Calculated properties

At the r2SCAN+D3(BJ)-ATM level, SrCuSn in P63/mmc shows a cell volume per atom of 26.8 Å^3/atom.

According to DFT (r2SCAN), YHfIn6 in P4/mmm has a 5p-projected electron count per In site in the occupied bands of 2.0 and an In 5p-band center vs. E_F (occupied states) of -3.65 eV.

At the DFT (r2SCAN) level, L12 TiPd3 shows a total magnetic moment per atom of 0.00 μB/atom.

According to r2SCAN + spin-orbit coupling, hole-type charge carriers in GeBr2F10 in P2_1/c (remark: The holes are so heavy that they may hop rather than move in bands, which the calculation assumes) has a max. power factor/τ (T = 300 K) of 5.1 ×10¹⁰ W/(m K² s), a max. power factor/τ (T = 600 K) of 4.3 ×10¹⁰ W/(m K² s) and a max. power factor/τ (T = 900 K) of 3.3 ×10¹⁰ W/(m K² s).

According to r2SCAN+rVV10, Cr2SnBi4 in P2_1/m has a cell volume per atom of 27.4 Å^3/atom.

At the DFT-PBEsol level, Cd3ZnSe4 in R3m (on the lattice of Cd3ZnS4) (remark: doubtful) shows an average electronic part of the relative permittivity of 7.666 and a direction-averaged n(0) of 2.769.

At the hybrid DFT (HSE06) level, zinc-blende ZnSe in F-43m (at 1 GPa) (remark: without LO-TO splitting) shows a maximum zone-center phonon frequency (no LO-TO splitting) of 208 1/cm. When ZnSe (zinc blende, F-43m) at ambient pressure is measured, the highest zone-centre phonon is 205 cm⁻¹ (powder, 300 K, Raman scattering).

At the DFT-PBEsol level, Ga2AlP3 in I-4m2 (at 4.5 GPa) shows a cell volume per atom of 19.3 Å^3/atom.

At the DFT (r2SCAN) level, La3Mg5 in Cmmm shows a L* of 81, a CIELAB red-green coordinate a* of -1, a color parameter b* of 4 and a C*_ab of 5.

According to DFT (r2SCAN), RbNaMgP2O7 in Cmc2_1 has an EFG tensor eigenvalue V_zz for Rb of 6.23 ×10²¹ V/m², a Rb-site field-gradient asymmetry parameter of 0.65, a modulus of the rubidium nuclear quadrupole coupling e²Qq/h of 20.1 MHz, a frequency of the uppermost Rb NQR line of 10.7 MHz, an EFG tensor eigenvalue V_zz for Na of -0.89 ×10²¹ V/m² and a Na-site field-gradient asymmetry parameter of 0.55.

At the SevenNet-0 (machine-learned potential) level, MgCu4P2 in P4_2/mnm (-0.8% biaxial strain in the (001) plane) shows an E_strain of 0.680 meV atom⁻¹ and a mean in-plane normal stress in the tension-positive convention of -1.028 GPa.

According to DFT (r2SCAN), La6Ir3Cu in P2_1/m has a free-carrier plasma frequency of 1.82 eV, an rms electron group velocity at E_F of 2.52 ×10⁵ m/s, a ρλ of 40.4 ×10⁻¹⁶ Ω m², a minimum plasma frequency of 1.60 eV, a plasma frequency along the direction where it is highest of 2.08 eV and a ρ × λ (best axis) of 32.7 ×10⁻¹⁶ Ω m².

According to hybrid DFT (HSE06), C8H20Cl3NPd in Immm has a theoretical direct gap E_g^dir of 3.39 eV and a theoretical band gap with SOC of 3.32 eV.

According to DFT (r2SCAN), a self-trapped electron in Y2ZnS4 in Pnma (remark: no self-trapped carrier was found) has an E_ST of 0.00 eV.

At the r2SCAN+rVV10 level, rock-salt CdTe in Fm-3m shows an average Bader charge of Cd of 0.68 e and an average Bader charge of Te of -0.68 e.

At the r2SCAN+rVV10 level, HfGeS3(01-15) surface in R3c shows a surface formation energy of 0.58 J/m^2.